First-principles data

Compound	Symmetry	System	Functional	Remark	Compression modulus [GPa]	observed
CaMg2Bi2	P-3m1	at 1 GPa	DFT (PBEsol)	-	42	CaMg2Bi2 (P-3m1) at ambient pressure: bulk modulus 36 GPa (resonant ultrasound spectroscopy)
europium digermanide	P3̄m1	-	DFT (r2SCAN)	-	53	-
EuAuSi	P-6m2	-	DFT (r2SCAN)	-	71	-
Tl2Ca4O5	P-3m1	-	r²SCAN+rVV10	-	63	-
zinc-blende gallium monophosphide	-	-	DFT (PBEsol)	-	85	bulk modulus 90 GPa (zincblende, 300 K)
BrHOZn	P2₁2₁2₁	-	r²SCAN+rVV10	-	17	-
Rb2PtC4	P-3m1	-	r²SCAN+rVV10	-	39	-
As₆Re₃Si	R3̄m	-	r²SCAN+rVV10	-	186	-
Cs₂Hg₃Po₄	C222	-	r²SCAN+rVV10	-	19	-
PbPt₄Sn₃Ti₄	P4̄3m	-	DFT (PBEsol)	-	148	-
NbTiMo2	Fm-3m	-	DFT (PBEsol)	-	209	-
AlBAs2	P-4m2	-	DFT (PBEsol)	-	96	-
Cr	Im-3m	-	DFT (PBE)	doubtful	259	bulk modulus 160.1 GPa (293 K)
O₆PdTi₂	P3̄1m	-	r²SCAN+rVV10	-	71	-
AlGa₂P₂Sb	I4̄m2	-	DFT (PBEsol)	-	72	-
zinc-blende ZnTe	-	at 1.5 GPa	DFT (PBEsol)	-	58	ZnTe (F-43m) at ambient pressure: bulk modulus 50.9 GPa
InN₂Ti	P4/mmm	1 + 1 superlattice	DFT (PBEsol)	-	216	-
Co₂NiTa	Pmm2	-	PET-OMat-S (machine-learned potential)	-	188	-
C₂RhU₂	I4/mmm	-	DFT (r2SCAN)	-	165	-
Ag₂BaKTe₄	P4mm	-	r²SCAN+rVV10	-	33	-
BrFRb₂	P4/mmm	-	DFT (PBEsol)	-	17	-
GaBP2	P3m1	-	SevenNet-l3i5 (machine-learned potential)	-	95	-
AlCu₂Ni	F4̄3m	-	DFT (PBEsol)	-	172	-
GaLi₂Rh	F4̄3m	-	PET-OMAD-S (machine-learned potential)	-	89	-
Ag₂Bi₃Pd	P6₃/mcm	-	DFT (r2SCAN)	-	70	-
ε-titanium(II) oxide	-	-	r²SCAN+U	-	191	-
chalcopyrite cadmium germanium diphosphide	-	-	DFT (PBEsol)	-	73	-
K2TiO3	Cmcm	-	DFT (r2SCAN)	-	62	-
AgNd₃S₇Sn	P6₃	no spin	DFT (r2SCAN)	-	62	-
CdO₄Zn₃	P4̄3m	-	SevenNet-l3i5 (machine-learned potential)	-	122	-
La₂SSe₂	P3̄m1	-	DFT (PBEsol)	doubtful: it relaxed to a cell whose proportions differ from the given one's by over 8%	58	-
B₆CeCo₁₂	R3̄m	-	DFT (r2SCAN)	-	222	-